Calculated properties

Ge2Si3 (Imma) by PET-OMAD-S (machine-learned potential) → volume per atom 21.0 Å³/atom
SnSi4Ge5 (Imm2) by HISS → directionally averaged hole effective mass (harmonic mean) 0.177 m₀
Ga (111) [Cmce] on a ZrO2 (100) [P42/nmc] substrate by r2SCAN+rVV10 (remark: this method failed a lab check: work of separation) → W_sep 1.05 J m⁻²
TiBaS3 (Pm-3m) by HSE06 → volume per atom 22.1 Å³/atom; vs measured: TiBaS3 (P63/mmc): volume 22.92 Å³/atom (diffraction)
C16H14IN3O2 (P1) by r2SCAN+rVV10 → DOS effective mass md* of the conduction band 13 m₀, NC (300 K) 1.2e+21 cm^-3, energy separation to the next conduction band 0.14 eV, effective mass of holes 7.9 m₀, mh* (DOS) 7.0 m₀, effective density of states at the valence band edge at 300 K 4.7e+20 cm^-3
V2AlO4(001) slab (I41/amd), terminated by half a plane of Al, with V2O4 beneath by r2SCAN → V magnetic moment (topmost sites, within atomic spheres) 1.47 μB
Cs2Li2US4 (C2/m) by r2SCAN+rVV10 → E above hull 0.0 meV/atom, E_coh per atom 4.26 eV per atom, density 4.60 g/cm³, E_form (SOC) -1.689 eV per atom
Cu2PtHf3 (P-3m1) by r2SCAN → total DOS at the Fermi energy calculated with SOC 0.82 per eV per atom, binding energy per atom relative to free atoms (SOC included) 5.61 eV per atom
C10H13NO2S (P-1) by r2SCAN+rVV10 → stiffness coefficient c44 9.2 GPa, stiffness coefficient c55 6.6 GPa, stiffness coefficient c66 6.4 GPa, stiffness coefficient c14 0.3 GPa, stiffness coefficient c15 -1.5 GPa, stiffness coefficient c16 0.5 GPa
CrMoAs2 (Pmc21) by r2SCAN → stiffness coefficient c44 114 GPa, stiffness coefficient c55 124 GPa, stiffness coefficient c66 63.3 GPa
CrTiGeC (P-3m1) by r2SCAN → avg. spin mag. moment per Cr (own + induced) 2.29 μB
C27H27NO4 (P1) by r2SCAN+rVV10 → shortest H–O bond length 0.98 angstrom, shortest H–N bond length 1.01 angstrom, shortest C–H bond length 1.08 angstrom, shortest C–O bond length 1.21 angstrom, smallest carbon–carbon separation d_min 1.39 angstrom
Cd3BeMg2Se6 (P3m1) by PET-MAD-S 1.6 (machine-learned potential) → volume per atom 26.1 Å³/atom
AgGaSiS4 (I-4), Mg on Ga's site by HSE06 (remark: further charges may be stable) → transition level ε(0/−1) measured from the VBM 0.36 eV, transition level ε(0/−1) measured down from the CBM 3.20 eV
VNi2S4 (Imma) by r2SCAN → bulk elastic modulus 86 GPa
cuprite (Cu2O), vacancy-sodium pair (V_Cu–Na_Cu) by r2SCAN → pairing energy ((Na_Cu-V_Cu)^{-1} from Na_Cu^{0} + V_Cu^{-1}, energy released on pairing) 0.91 eV
YZrGe (P4/nmm) by optB88-vdW → DOS within ~0.2 eV of EF 0.856 states/eV per atom
W2Mo2S7Te (P3m1) by HSE06+D3 → lattice parameter along the a axis 3.179 angstrom, lattice parameter c 25.48 angstrom, density 6.789 g/cm³, mean nearest-neighbor separation 2.416 angstrom, minimum distance from Mo to its nearest neighbors 2.374 angstrom, maximum first-shell bond length around molybdenum 2.670 angstrom
ZnNiScO4 (C2/c) by r2SCAN+U → K/G 2.49, longitudinal sound velocity vL 7.15 km/s, shear-wave speed cs 3.66 km/s, average sound velocity 4.10 km/s, Debye temperature (ΘD) 551 K, minimum phonon thermal conductivity 1.6 W/m·K
HfSrGe2O7 (C2) by r2SCAN → conduction-band effective mass 0.46 m₀
Sr8P5Cl (I-4) by r2SCAN → non-SOC r2SCAN band gap 1.87 eV
YRhF6 (R-3) by r2SCAN shifted to the HSE06 gap → absorption threshold for vertical transitions at α = 1 μm⁻¹ 4.58 eV, calculated onset–gap separation (E_onset − E_gap) 0.09 eV, absorption threshold for vertical transitions at α = 10 μm⁻¹ 7.81 eV, α_direct at λ = 589 nm 0.00 per μm, ideal PCE at 0.5 μm absorber thickness (direct transitions only) 0.0 %
VO2 (C2) by r2SCAN+U → volume per atom 11.4 Å³/atom; vs measured: VO2 (P21/c): volume 9.84 Å³/atom (diffraction)
Co3CuS8 (R-3) by r2SCAN → calculated insulating-spin bandgap 1.02 eV
monoclinic SnK2Cl6(010) slab, Cl-terminated, with Cl beneath by r2SCAN+rVV10 → ESS − EV (filled surface states) 0.19 eV, mean tensile surface stress (τ11 + τ22)/2 -0.1 N/m
Na2MgNb4O8 (R-3m), gap: G0W0 by the Bethe-Salpeter equation (on r2SCAN's bands, from G0W0's gap), with any spin-orbit correction → E_opt (lowest bright exciton, with any SOC correction) 2.33 eV
Pb3Bi2Se6 (R-3m) by r2SCAN+rVV10 shifted to the HSE06 gap → real part of the refractive index at 589 nm with the electric field perpendicular to c 6.21, real part of the refractive index for E ∥ c at 589 nm 5.42
VPaFe2O8 (I-4m2) by r2SCAN+U → E above hull 305 meV/atom, density 6.02 g/cm³, E_form (SOC) -2.249 eV per atom
PuAcBaO6 (P-31c) by r2SCAN shifted to the HSE06 gap → real part of the refractive index at 589 nm with the electric field perpendicular to c 2.21, real part of the refractive index for E ∥ c at 589 nm 2.04
Nb3Sr2RbO10 (P4/mmm) by r2SCAN → E_f -3.06 eV per atom
Ag2NaSbS4 (I-42m) by r2SCAN+rVV10 → E above hull 46 meV/atom, E_coh per atom 3.23 eV per atom, density 4.09 g/cm³, E_form (SOC) -0.406 eV per atom
MnCuCaTe3 (P21/m) by r2SCAN+rVV10 → stiffness coefficient c46 -3.4 GPa